DFT results

C28H18N4O4S4 (#2) by r2SCAN+rVV10 -> E(VB) − E(VB−1) 1.00 eV
ScSiSe3 (R-3), temperature: 300, mass of: Sc, mass: 209.0 by Boltzmann equation in r2SCAN+rVV10, with Sc's mass set to 209 -> relative coherence contribution to the lattice thermal conductivity at 300 K (BTE, r2SCAN, one element's mass changed) 1.60 %, four-phonon scattering fraction for heat-carrying modes at 300 K from the Boltzmann transport equation with r2SCAN and an altered atomic mass for one element 5.7 %, κ-weighted median phonon MFP at 300 K with mass substitution on one element (Boltzmann transport, r2SCAN meta-GGA) 110.8 nm, κ_L along a at 300 K (BTE, r2SCAN, one element's mass modified) 7.85 W m⁻¹ K⁻¹, b-direction κ_ph at 300 K from the Peierls–Boltzmann equation at the r²SCAN level, with one element assigned a different atomic mass 7.85 W m⁻¹ K⁻¹, r²SCAN Boltzmann transport lattice thermal conductivity κ_lat along c at 300 K with an artificial mass for one element 1.55 W m⁻¹ K⁻¹
La2SiBr2 (#164) by r2SCAN+rVV10 -> E(VB) − E(VB−1) 0.00 eV
CuInTe2 (Pmn21) by PET-OMat-S (machine-learned potential) -> compression modulus 40 GPa; vs expt.: CuInTe2 (I-42d): bulk modulus 36 GPa
cinnabar-type mercury(II) telluride, vacancy on the Te sublattice by r2SCAN+rVV10 with HSE06 band edges (remark: further charges may be stable) -> no-phonon line energy for hole trapping by the defect in charge state -2 0.60 eV, E_rel (h⁺ capture at q = -2) 0.37 eV, mean energy of the phonons coupled to hole capture by a centre of charge -2 5 meV, lower limit of the Huang-Rhys parameter for hole capture at q = -2 68.9, classical hole capture barrier (q = -2) 0.04 eV
chalcopyrite CdSnP2 (I-42d) by DFT-r2SCAN -> Fröhlich-model mass m* of valence-band holes 0.30 m_e, Fröhlich effective mass for electrons 0.076 m_e
Li2ZrTeO6 (#146), p-type conduction by r2SCAN+SOC -> 900 K Seebeck coefficient when doped to 1e+18 carriers per cubic centimeter 901 uV/K, 900 K Seebeck coefficient when doped to 1e+19 carriers per cubic centimeter 702 uV/K, 900 K Seebeck coefficient when doped to 1e+20 carriers per cubic centimeter 504 uV/K, 900 K Seebeck coefficient when doped to 1e+21 carriers per cubic centimeter 307 uV/K
NaPr(SeO4)2 (P-1), Pr vacancy, in equilibrium with the phases into which the crystal would decompose by r2SCAN with HSE06 band edges -> formation energy with the Fermi level at midgap 2.76 eV
Sr4Cu2Fe3O8Se2 (#139) by DFT-r2SCAN -> stiffness coefficient c11 159 GPa, stiffness coefficient c12 96.7 GPa, stiffness coefficient c13 48.7 GPa, stiffness coefficient c33 106 GPa, stiffness coefficient c44 49.8 GPa, stiffness coefficient c66 78.2 GPa
NbSe2 (niobium(IV) selenide) (#205) by DFT (LDA) (remark: doubtful: it includes the strain energy of another functional's geometry) -> E − E_1T 416.4 meV/atom
FeNi6Rh2 (#12) by DFT-r2SCAN -> local magnetic moment on Fe 3.21 μB, local magnetic moment on Rh 0.79 μB
MnFe3Nb8O24 (P2) by r2SCAN+U (remark: without LO-TO splitting) -> highest phonon wavenumber at q = 0 (without LO–TO splitting) 871 cm⁻¹
Cs2KRbSe6 (#8) by PBE0 -> calculated smallest valence-to-conduction band gap at the same k-point 2.515 eV
chalcopyrite zinc silicon diphosphide (#122), geometry: r2SCAN by G0W0@r2SCAN -> calculated electronic band gap 2.1 eV; vs expt.: band gap 2.07 eV (chalcopyrite)
AgV2Cl8 (#12) by r2SCAN+U+rVV10 -> local magnetic moment on Ag -0.07 μB, local magnetic moment on V 1.37 μB
largely disordered Cr3Ba/a-HfO2 gate stack, with 7 interfacial O atoms per nm² by r2SCAN with HSE06 band edges (remark: a learned potential made the glass; doubtful) -> φ_Bp 4.601 eV
Sr2AuN (#63) by r2SCAN+SOC (remark: The undoped crystal's own electrons and holes change the coefficient by 10 μV/K or more up to 10²⁰ per cm³ at 300 K, up to 10²⁰ at 600 K and up to 10²¹ at 900 K, and the second set's often at heavier doping and lower temperature too. Those values, of which some even have their sign reversed, hang on the gap, and on giving electrons and holes the same relaxation time. r2SCAN can close a real gap) -> thermoelectric power of the undoped crystal at 300 K with density-of-states scattering -43 uV/K, thermoelectric power of the undoped crystal at 600 K with density-of-states scattering -65 uV/K, thermoelectric power of the undoped crystal at 900 K with density-of-states scattering -89 uV/K
Sr2HfNbO6 (Fm-3m) by DFT-r2SCAN -> ΔH_f -3.3 eV atom⁻¹
melt-quenched amorphous Al0.83Hf0.17ON0.39 by r2SCAN+rVV10 (remark: a learned potential made the glass; this method failed its lab check; its conductivities tend to be low) -> k_AF (T = 600 K) 1.44 W m⁻¹ K⁻¹
PdPt3Zn4 (#123) by HISS -> frequency of the lowest Γ-point optical mode (negative values denote imaginary frequencies) 55.13 cm⁻¹
La2O2Te (lanthanum oxytelluride) (#139), substitutional Mg on the La site by DD-RSH-CAM -> acceptor ionization energy (−/0) 0.02 eV, (−/0) level's depth below the conduction band minimum 3.04 eV
Ag2PdSnF8 (#2) by DFT-r2SCAN -> highest polar LO phonon frequency 607 cm⁻¹
LaPt4Sn2 (#140) by DFT-r2SCAN -> volume per atom 20 Å^3/atom
CoRh3Ga2 (#123) by r2SCAN+SOC -> spin-only saturation magnetization μ₀M_s 0.45 T
CdSnPAs (#24), substitutional Ge on the As site, 1 in every 10 substituted by DFT-PBEsol (remark: doubtful: it relaxed to a cell whose proportions differ from the given one's by over 8%) -> substitutional energy 1.0 eV
ZnTi2(PO4)3 (#167) by r2SCAN+U -> magnitude of C_Q(Ti) 26.1 MHz, highest Ti NQR frequency 5.60 MHz, electric field gradient (EFG) V_zz at phosphorus nuclei 1.08 ×10²¹ V/m², η of the EFG at P 0.54
NaGaVO4 (#82) by OFR2 -> maximum site-projected spin moment 0.908 μB
film of η′-Cu6Sn5 (110) on hexagonal Cd (10-11) by r2SCAN+rVV10 -> interfacial work of separation 1.62 J/m2, minimum interfacial distance 2.59 Å, Φ(Cu6Sn5) − Φ(Cd) 0.21 eV
Mg4TeSe2S (#115) by r2SCAN+rVV10 -> K 49.2 GPa
CuAu (101) on Al2O3 (0001) (corundum structure) by r2SCAN+rVV10 -> interfacial distance 2.08 Å
Sc3Hf5As8 (#166) by DFT-r2SCAN -> unscreened free-carrier plasma energy ħω_p 4.81 eV, smallest principal Drude plasma energy ħω_p 4.67 eV, ħω of the lowest plasmon 18.92 eV, absorptance averaged over the solar spectrum in the opaque limit 50 %, visible light transmittance of a 10 nm film 41 %, energy width ΔE of the hyperbolic window 0.00 eV
zinc-blende aluminium arsenide, Mo_{i} migration, charge state 0 by DFT-r2SCAN (remark: At the highest saddle the closed shell isn't the lowest electronic state; If the spin changes on the way, to 4 unpaired electrons, the barrier in r2SCAN could be as low as 2.25 eV; If the spin changes on the way, to 4 unpaired electrons, the barrier in HSE06 could be as low as 2.22 eV; If the spin changes on the way, to 2 unpaired electrons, the barrier in r2SCAN in the smaller cell could be as low as 2.72 eV) -> migration barrier in all three dimensions 3.23 eV